DFT results

Task: estimate the r²SCAN result for orthorhombic La₂NiZrS₅ in #36.
Answer: number of electrons in occupied 5d states per La atom 1.8, number of electrons in occupied 4f states per La atom 0.2, band center ε_4f − E_F of occupied La states -2.71 eV, number of electrons in occupied 3d states per Ni atom 8.8, band center ε_3d − E_F of occupied Ni states -1.63 eV and number of electrons in occupied 4d states per Zr atom 2.8

Q: What does the study of adsorption in HSE06+D4 (starting from r2SCAN's structures) give for a (201)-oriented tetragonal W₃B₂ surface in #127?
A: The ΔE_H* (HSE06+D4) is -0.89 eV.

Task: estimate the HSE result for tetragonal Pb₃In₂O₆ in #139.
Answer: E_onset (α = 10 μm⁻¹) 3.002 eV, reflectance (589 nm) 18.80 %, real refractive index (589 nm) 2.531, extinction coefficient at 589 nm 0.000, real refractive index (193 nm) 1.950 and extinction coefficient at 193 nm 1.259

Task: estimate the r²SCAN result for Co3Ni in Imm2.
Answer: density ρ 9.20 g cm⁻³

Experimentally, unstrained La2CuO4 (Cmce) has a highest zone-centre phonon of 684 cm⁻¹ (10 K, infrared reflectance with Kramers-Kronig analysis).
Task: estimate the HSE result for T′-La2CuO4 in I4/mmm (+1% biaxial strain in the (110) plane) (remark: without LO-TO splitting).
Answer: maximum zone-center phonon frequency (no LO-TO splitting) 497 1/cm

Q: What does HSE12s give for orthorhombic SrAgIn in #44?
A: The lowest zone-centre optic mode frequency (negative when imaginary) is 55.62 1/cm.

Task: estimate the r2SCAN+rVV10 result for HfNi2Al5 in I4/mmm.
Answer: formation enthalpy -0.6 eV per atom

Task: estimate the HSE result for trigonal MgPb₃Sn₂S₆ in #156 ((0001) biaxial strain, ε_∥ = -1.5%, ε_⊥ = 0) (remark: doubtful: the gap is so narrow that the bands may be crossed or inverted).
Answer: calculated E_g (direct) 0.421 eV